DFT results

1. TaTiMo4 [P-3m1, no. 164]: GGA-PBEsol elastic stiffness c33 280.6 GPa, elastic stiffness c44 91.63 GPa, Drude ħω_p (rms average over x, y and z) 6.633 eV, ab-plane unscreened plasma frequency 6.616 eV, ħω_p,c 6.667 eV, ρ_0λ averaged over transport directions 7.240 10⁻¹⁶ Ω m²
2. rhombohedral Sb2Te3: r2SCANh elastic stiffness c33 18.1 GPa, elastic stiffness c44 6.9 GPa, elastic stiffness c66 25.9 GPa
3. SrZrO2Te [P4mm]: GGA-PBEsol elastic stiffness c33 96.94 GPa, elastic stiffness c44 17.89 GPa, Poisson's ratio ν_H in the Hill approximation 0.333, longitudinal acoustic velocity (polycrystalline average) 4.967 km s⁻¹, polycrystalline shear wave velocity 2.486 km s⁻¹, θ_D^el 301.3 K
4. Cs2TcBr4I2 [I4/mmm, no. 139]: GGA-PBEsol elastic stiffness c33 15.90 GPa, elastic stiffness c44 9.01 GPa, Poisson's ratio ν_H in the Hill approximation 0.299, longitudinal acoustic velocity (polycrystalline average) 2.058 km s⁻¹, polycrystalline shear wave velocity 1.102 km s⁻¹, θ_D^el 112.8 K
5. rhombohedral BiFeO3: vdW-DF2 elastic stiffness c33 112 GPa, elastic stiffness c44 21.6 GPa, elastic stiffness c66 40.2 GPa [observed: C44 40 GPa (by acoustic pump-probe spectroscopy, on a single crystal)]
6. SbSeBr [P63mc]: r2SCAN+D3(BJ) elastic stiffness c33 27.56 GPa, elastic stiffness c44 8.98 GPa, Poisson's ratio ν_H in the Hill approximation 0.271
7. Ru2PtNiAl4 [P4mm, no. 99]: GGA-PBEsol elastic stiffness c33 349.2 GPa, elastic stiffness c44 106.2 GPa, Poisson's ratio ν_H in the Hill approximation 0.290, longitudinal acoustic velocity (polycrystalline average) 6.092 km s⁻¹, polycrystalline shear wave velocity 3.311 km s⁻¹, θ_D^el 466.6 K
8. Ge5Si4C [R3m, no. 160]: GGA-PBEsol elastic stiffness c33 203.5 GPa, elastic stiffness c44 51.86 GPa, Poisson's ratio ν_H in the Hill approximation 0.249, calculated Vickers hardness (empirical relation) 7.952 GPa, longitudinal acoustic velocity (polycrystalline average) 6.132 km s⁻¹, polycrystalline shear wave velocity 3.547 km s⁻¹
9. HfZrN2O [I4mm, no. 107]: GGA-PBEsol elastic stiffness c33 272.8 GPa, elastic stiffness c44 19.29 GPa, Poisson's ratio ν_H in the Hill approximation 0.383, longitudinal acoustic velocity (polycrystalline average) 5.983 km s⁻¹, polycrystalline shear wave velocity 2.604 km s⁻¹, θ_D^el 338.4 K
10. scheelite-type PbWO4 [I41/a]: LAK elastic stiffness c33 101 GPa, elastic stiffness c44 26.5 GPa, elastic stiffness c66 40.2 GPa
11. Zr3PtGa5 [P-62m]: GGA-PBEsol elastic stiffness c33 218.7 GPa, elastic stiffness c44 89.93 GPa, Poisson's ratio ν_H in the Hill approximation 0.294, longitudinal acoustic velocity (polycrystalline average) 5.069 km s⁻¹, polycrystalline shear wave velocity 2.738 km s⁻¹, θ_D^el 353.6 K
12. Sn4ZnTe5 [I4, no. 79]: GGA-PBEsol elastic stiffness c33 100.2 GPa, elastic stiffness c44 12.96 GPa, Poisson's ratio ν_H in the Hill approximation 0.298, longitudinal acoustic velocity (polycrystalline average) 3.282 km s⁻¹, polycrystalline shear wave velocity 1.761 km s⁻¹, θ_D^el 189.5 K
13. Co3O4 [Fd-3m]: LDA elastic stiffness c33 367 GPa, elastic stiffness c44 83.5 GPa, elastic stiffness c66 83.5 GPa
14. HfFeSi [P4/nmm, no. 129]: HSE elastic stiffness c33 268.2 GPa, elastic stiffness c44 73.58 GPa, Poisson's ratio ν_H in the Hill approximation 0.236, longitudinal acoustic velocity (polycrystalline average) 5.487 km s⁻¹, polycrystalline shear wave velocity 3.224 km s⁻¹, θ_D^el 431.9 K
15. rock-salt NaF [Fm-3m, no. 225]: r2SCAN+D4 elastic stiffness c33 121 GPa, elastic stiffness c44 28.9 GPa, elastic stiffness c66 28.9 GPa [observed: C44 28.1 GPa (cubic, single crystal, 298 K)]
16. Nb4AlC3 MAX phase: HSEsol elastic stiffness c33 385 GPa, elastic stiffness c44 186 GPa, elastic stiffness c66 174 GPa